Calculated properties

Calculations on Sr$_2$AlSbO$_6$ [Fm$\bar{3}$m] with DFT-r2SCAN yield a total magnetic moment per atom of 0.00 Bohr magnetons per atom.
With r2SCAN+U+rVV10, we obtain for RbSr$_3$Cu$_4$Cl$_{12}$ (rubidium strontium copper chloride) [R32] a total magnetic moment per atom of 0.05 Bohr magnetons per atom.
With DFT-r2SCAN, we obtain for MgMnAl$_9$ intermetallic [P6$_3$/mmc] a total magnetic moment per atom of 0.18 Bohr magnetons per atom.
With DFT-r2SCAN, we obtain for MnFe$_3$Co$_4$ intermetallic [P4/mmm] a total magnetic moment per atom of 2.37 Bohr magnetons per atom.
With DFT (LDA), we obtain for C-type gadolinia a total magnetic moment per atom of 0.00 Bohr magnetons per atom.
Calculations on CeUH$_2$Cl$_4$ [P$\bar{6}$m2] with r2SCAN+rVV10 yield a total magnetic moment per atom of 0.00 Bohr magnetons per atom.
With DFT-r2SCAN, we obtain for Sc$_2$CoAg intermetallic [P4/mmm] (at 3 GPa) a total magnetic moment per atom of 0.16 Bohr magnetons per atom.
Calculations on MgV$_2$O$_4$ (magnesium vanadium oxide) [I4$_1$/amd] (at 10 GPa) with N12 yield a total magnetic moment per atom of 0.00 Bohr magnetons per atom.
With DFT-HSE06, we obtain for D022 TaPd3 [I4/mmm] a total magnetic moment per atom of 0.00 Bohr magnetons per atom.
Calculations on niobium triselenide [P2$_1$/m] with vdW-DF-cx yield a total magnetic moment per atom of 0.00 Bohr magnetons per atom.
Calculations on YPtCrO$_6$ (yttrium platinum chromium oxide) [P$\bar{3}$1c] with DFT-r2SCAN yield a total magnetic moment per atom of 0.11 Bohr magnetons per atom.
Calculations on Pt$_2$InSe$_3$ (platinum indium selenide) [P$\bar{3}$m1] with r2SCAN+rVV10 yield a total magnetic moment per atom of 0.00 Bohr magnetons per atom.
Calculations on Lu$_5$Cu$_4$Zr$_{10}$N$_{20}$ (lutetium copper zirconium nitride) [C2/m] with DFT-r2SCAN (remark: the magnetic order is undecided) yield a total magnetic moment per atom of 0.01 Bohr magnetons per atom.
Calculations on C$_{22}$H$_{16}$Cl$_4$CuS$_{18}$ [P$\bar{1}$] with r2SCAN+rVV10 yield a total magnetic moment per atom of 0.02 Bohr magnetons per atom.
Calculations on SrCo$_6$O$_{11}$ (strontium cobalt oxide) [P6$_3$/mmc] with r2SCAN+U yield a total magnetic moment per atom of 0.00 Bohr magnetons per atom.
Calculations on wolframite nickel tungstate with r2SCANh yield a total magnetic moment per atom of 0.00 Bohr magnetons per atom.
Calculations on PbGeWO5 [C2/m] with DFT-r2SCAN yield a total magnetic moment per atom of 0.00 Bohr magnetons per atom.
With DFT-r2SCAN, we obtain for Ca$_3$Ni$_7$Ag$_2$ intermetallic [R$\bar{3}$m] a total magnetic moment per atom of 0.16 Bohr magnetons per atom.
Calculations on PtSc$_2$ZrO$_6$ (platinum scandium zirconium oxide) [Cmmm] with DFT-r2SCAN yield a total magnetic moment per atom of 0.00 Bohr magnetons per atom.
With rev-vdW-DF2, we obtain for ZrSn2Se4 [Pnma] a total magnetic moment per atom of 0.00 Bohr magnetons per atom.
With DFT-r2SCAN, we obtain for Ni$_4$Sb$_3$Te$_2$ [P6$_3$/mmc] a total magnetic moment per atom of 0.00 Bohr magnetons per atom.
Calculations on FeCo$_2$Pd$_6$ intermetallic [C2/m] with DFT-r2SCAN yield a total magnetic moment per atom of 1.02 Bohr magnetons per atom.
Calculations on Mn$_2$BrCl$_4$ [Fdd2] with r2SCAN+U+rVV10 yield a total magnetic moment per atom of 0.00 Bohr magnetons per atom.
With DFT-PBEsol, we obtain for Hf$_2$CrN (hafnium chromium nitride) [P$\bar{3}$m1] a total magnetic moment per atom of 0.00 Bohr magnetons per atom.
Calculations on Zr$_2$Ni$_3$Si$_4$ (zirconium nickel silicide) [Cmce] with DFT-r2SCAN yield a total magnetic moment per atom of 0.00 Bohr magnetons per atom.
Calculations on the (110) facet of FePt$_4$Zn intermetallic [P4/mmm] (5.8 Å film) with HSE03 yield a total magnetic moment per atom of 0.74 Bohr magnetons per atom.
With r2SCAN+rVV10, we obtain for Ce(H$_2$PO$_2$)$_3$·H$_2$O [P$\bar{1}$] a total magnetic moment per atom of 0.05 Bohr magnetons per atom.
With vdW-DF3-opt2, we obtain for Co$_2$MnSn intermetallic [Fm$\bar{3}$m] a total magnetic moment per atom of 1.26 Bohr magnetons per atom. In experiments on it, the net moment is 1.26 μB/atom (at 5 K, by SQUID magnetometry, on a polycrystal).
With DFT-HSE06, we obtain for Co$_4$Ni intermetallic [Immm] (+1.2% biaxial strain in the (100) plane) a total magnetic moment per atom of 1.76 Bohr magnetons per atom.
With DFT-r2SCAN, we obtain for Nb$_3$Ge$_5$ (niobium germanide) [I$\bar{4}$2m] a total magnetic moment per atom of 0.00 Bohr magnetons per atom.
Calculations on ZnNi$_4$O$_8$ (zinc nickel oxide) [R$\bar{3}$m] with r2SCAN+U yield a total magnetic moment per atom of 0.00 Bohr magnetons per atom.
Calculations on In$_3$Se$_4$ (indium selenide) [R$\bar{3}$m] with r2SCAN+rVV10 yield a total magnetic moment per atom of 0.00 Bohr magnetons per atom.